Calculated properties

Crystal, Symmetry, Method, Remark, Result, observed
Th3P4-type La3Te4, -, PBE+D3, -, longitudinal elastic wave velocity 3.68 km/s; transverse sound velocity 2.01 km/s; Θ_D 212 K, "Debye temperature 205 K (calorimetric, low-temperature heat capacity)"
amorphous Si0.8B0.2O1.24N0.44, -, r²SCAN+rVV10, a learned potential made the glass; the cells have voids, longitudinal acoustic velocity 6.76 km/s; transverse sound velocity 3.91 km/s, -
RbOs2O6 beta-pyrochlore, -, optB88-vdW, -, longitudinal elastic wave velocity 5.87 km/s; transverse sound velocity 3.42 km/s; Θ_D 460 K, "Debye temperature 230 K (beta-pyrochlore, powder, 1 K, calorimetric, specific heat)"
orpiment (arsenic trisulfide), -, revPBE+D3, -, longitudinal elastic wave velocity 3.92 km/s; transverse sound velocity 2.46 km/s; Θ_D 283 K, "As2S3 (amorphous): longitudinal speed of sound 2.6 km/s (298 K), transverse speed of sound 1.49 km/s (290 K), Debye temperature 171 K (from elastic constants, sound velocities)"
MnGa4, "Im-3m, No. 229", vdW-DF-cx, -, longitudinal elastic wave velocity 5.37 km/s; transverse sound velocity 3.25 km/s; Θ_D 416 K, "Debye temperature 389 K (cubic PtHg4 type, calorimetric, relaxation calorimetry)"
lime (calcium oxide), -, revPBE+D3, -, longitudinal elastic wave velocity 7.95 km/s; transverse sound velocity 4.82 km/s; Θ_D 663 K, "longitudinal speed of sound 8.094 km/s (300 K, isotropic average from elastic moduli), transverse speed of sound 4.93 km/s (rock salt, polycrystal), Debye temperature 654 K (lime, from elastic constants)"
zinc-blende gallium phosphide, "F-43m, No. 216", BEEF-vdW, -, longitudinal elastic wave velocity 5.97 km/s; transverse sound velocity 3.58 km/s; Θ_D 424 K, "longitudinal speed of sound 6.32 km/s (298 K), transverse speed of sound 3.75 km/s, Debye temperature 450 K (zincblende)"
amorphous B0.54Si0.46O1.15N0.38, -, r²SCAN+rVV10, a learned potential made the glass, longitudinal acoustic velocity 6.03 km/s; transverse sound velocity 3.54 km/s, -